Q: What does r²SCAN give for ScNaP2S6 in Fdd2, no. 43 (600 K)?
A: The cutoff frequency for 50% of the phonon heat transport is 35 cm-1 and the cutoff frequency for 90% of the phonon heat transport is 98 cm-1.

Task: estimate the r²SCAN result for Y2MgGe2 in P4/mbm (remark: metallic, and in good metals electrons carry most of the heat).
Answer: electronic thermal conductivity κ_e at 300 K estimated using the Wiedemann-Franz law 22 W/mK, Pugh's ductility index (B/G) 1.27, longitudinal elastic wave velocity (v_l) 5.56 km/s, v_t 3.45 km/s, mean sound velocity v_m 3.80 km/s, Debye temperature 402 K and minimum lattice thermal conductivity 0.87 W/mK

Q: What does r²SCAN give for low-temperature monoclinic bismuth orthophosphate?
A: The cell volume per atom is 12.4 Å3/atom.
Experimentally, BiPO4 (P21/m) has a volume of 13.44 Å³/atom (diffraction).

Task: estimate the r²SCAN result for MnNb2Ta in P4/mmm, no. 123.
Answer: DOS at E_F 1.06 per eV per atom

Task: estimate the r²SCAN result for Heusler CuNi2Sb.
Answer: reflectivity (450 nm) 49 %, reflectivity (550 nm) 42 %, reflectivity (633 nm) 27 % and reflectivity (650 nm) 27 %

Q: What does HSE06 give for europium(III) oxybromide in P4/nmm, no. 129?
A: The calculated band gap E_g is 2.32 eV.

Task: estimate the r²SCAN+U result for MnCeBa2O5 in Cmc2_1, no. 36.
Answer: modulus of rigidity (G) 38 GPa and E-modulus 101 GPa

Task: estimate the r²SCAN+rVV10 result for Ag2NaBr4 in Imma, no. 74.
Answer: cell volume per atom 25.2 Å3/atom

Task: estimate the r²SCAN with HSE06 band edges result for the Cl_{O} defect in Bi2CaO4 in C2/m, no. 12 (4i site at (0.37, 0, 0.04), under the growth conditions most favorable for the defect) (remark: further charges may be stable).
Answer: formation energy E_f of the defect with charge +1 for a Fermi level at the top of the valence band -0.77 eV, formation energy E_f of the defect with charge 0 for a Fermi level at the top of the valence band 1.85 eV and formation energy E_f of the defect with charge -1 for a Fermi level at the top of the valence band 4.86 eV

Q: What does PBEsol give for Al2B4N5Sb in R3, no. 146?
A: The direction-averaged n(0) is 2.578 and the birefringence n_∥ − n_⊥ relative to the optic axis is 0.053.

Q: What does r²SCAN + SOC give for positive charge carriers (holes) in HfCu4S4 in I-42m, no. 121?
A: The maximum S²σ/τ at 300 K is 21 ×10¹⁰ W/(m K² s), the maximum S²σ/τ at 600 K is 43 ×10¹⁰ W/(m K² s) and the maximum S²σ/τ at 900 K is 51 ×10¹⁰ W/(m K² s).

Task: estimate the r²SCAN result for Ag2RuSc2 in I4/mmm, no. 139.
Answer: abs. cross section per particle volume (small sphere in water, 400–700 nm) 17 μm²/μm³ and abs. cross section per particle volume (small sphere in water, 700–1350 nm) 5.7 μm²/μm³

Q: What does r²SCAN + SOC give for Cu2CeBa2Se5 in C2/m, no. 12?
A: The valence-band spin splitting Δ_v is 0.00 meV, the linear-in-k valence-band spin-splitting parameter is 0.00 eV Å, the spin splitting Δ_CB is 0.00 meV and the spin-splitting coefficient α for conduction electrons is 0.00 eV Å.

Task: estimate the r²SCAN with HSE06 band edges result for Li on Mg's site in Mg4Nb2O9 in P-3c1 (site 4d at 1/3 2/3 0.02, in the growth that favours it most) (remark: further charges may be stable).
Answer: defect formation enthalpy with the Fermi energy at midgap 0.33 eV

Task: estimate the r²SCAN result for GaCa2GeN in P2_1/m, no. 11.
Answer: density ρ 3.89 g/cm³, signed distance to the hull of all other phases (positive above) -25 meV per atom and cohesive energy 3.98 eV/atom

Task: estimate the HSE06 result for Cu4HfMg in F-43m, no. 216.
Answer: lowest zone-center optical phonon frequency (negative if imaginary) 101.3 cm-1

Q: What does HSE06 give for the V_{O} defect in defect spinel Ti3Zn2O8 (site multiplicity 24, Wyckoff letter e, coordinates 0.11 0.14 0.39) (remark: further charges may be stable)?
A: The (2+/0) transition level above the valence band is 3.59 eV and the (2+/0) transition level below the conduction band is 0.83 eV.

Q: What does PBEsol give for Sr3CaCu2 in P4/mmm?
A: The lowest zone-center optical phonon frequency (negative if imaginary) is 42.96 cm-1, the e-ph resistivity at 300 K (I ∥ ab) is 32.11 μΩ-cm, the ρ_ph(300 K) along c is 26.52 μΩ-cm, the electron-phonon coupling constant λ is 0.322 and the electron MFP at 300 K is 6.369 nm.

Task: estimate the HSE06 result for NpYTl2O8 in Cmmm, no. 65.
Answer: calculated direct gap E_g^dir 2.19 eV, bandgap calculated with spin–orbit coupling (SOC) 1.86 eV and calculated smallest same-k valence-to-conduction gap with SOC 1.99 eV

Task: estimate the r²SCAN+rVV10 result for C6H5ClN2O2 in P-1, no. 2.
Answer: ΔE_hull 431 meV per atom, cohesive energy 4.80 eV/atom and density ρ 1.75 g/cm³

Task: estimate the r²SCAN result for SnInRh in F-43m, no. 216.
Answer: Rh–In nearest-neighbor distance 2.74 Å and Rh–Sn nearest-neighbor distance 2.74 Å

Task: estimate the r²SCAN result for Sc5RuRh4 in P4/mmm.
Answer: formation enthalpy -0.99 eV/atom

Q: What does r²SCAN give for MnTi5Sb2 in I4/mcm, no. 140?
A: The Ti 3d partial density of states at the Fermi level per eV per Ti atom is 1.19, the Mn 3d partial density of states at the Fermi level per eV per Mn atom is 0.59, the Sb 5s partial density of states at the Fermi level per eV per Sb atom is 0.010 and the Sb 5p partial density of states at the Fermi level per eV per Sb atom is 0.086.

Q: What does r²SCAN give for Rh2Pt8Ag in C2/m?
A: The formation enthalpy is 0.00 eV/atom.